First-principles data

| Compound | Space group | System | Method | Remark | Energy of formation [eV per atom] | observed |
|---|---|---|---|---|---|---|
| monoclinic La₂Ta₂C₃ | C2/m, no. 12 | - | r²SCAN | - | -0.43 | - |
| CoPd2Zn | P4mm | - | DFT-LDA | - | -0.13 | - |
| cubic double perovskite Ba₂ZnWO₆ | - | - | optB88-vdW | - | -2.75 | - |
| tetragonal Y₄ScSe₅ | I4/mmm, no. 139 | - | r²SCAN | - | -1.95 | - |
| trigonal CsKBa₂Sb₂ | P3̄m1, no. 164 | 1/1 superlattice | r²SCAN | - | -1.00 | - |
| hexagonal ScMg₁₅ | P6̄m2, no. 187 | - | r²SCAN | - | 0.00 | - |
| tetragonal MgHgSi₂Sb₄ | I4̄, no. 82 | - | r²SCAN | - | -0.01 | - |
| Zr2VS2Se4 | P3m1 | - | PET-OMat-S (machine-learned potential) | doubtful: it includes the strain energy of another functional's geometry | -1.15 | - |
| MoReS4 | C2/m | sheet, 1 layer | r2SCAN+D3(BJ) | - | -0.71 | - |
| PtP2S6 | R3 | - | r2SCAN+rVV10 | - | -0.30 | - |
| ZrNbN | P4/nmm | - | r²SCAN | - | -1.26 | - |
| tetragonal Ir₂PbB₂ | I4/mmm, no. 139 | - | SCAN | doubtful: it includes the strain energy of another functional's geometry | 0.06 | - |
| triclinic AuPbAsO₄ | P1̄, no. 2 | - | MACE-MPA-0 (machine-learned potential) | doubtful: it relaxed to a cell whose proportions differ from the given one's by over 8% | -1.17 | - |
| TlInCdGeSe4 | I222 | - | DFT-LDA | doubtful: it includes the strain energy of another functional's geometry | -0.31 | - |
| monoclinic NbF₅ | C2/m, no. 12 | - | MS2 | - | -3.04 | formation enthalpy -1814 kJ/mol (at 298 K, by fluorine combustion calorimetry) |
| hexagonal FeZn₂Al₃Ga₃ | P6̄2m, no. 189 | - | r²SCAN | - | 0.04 | - |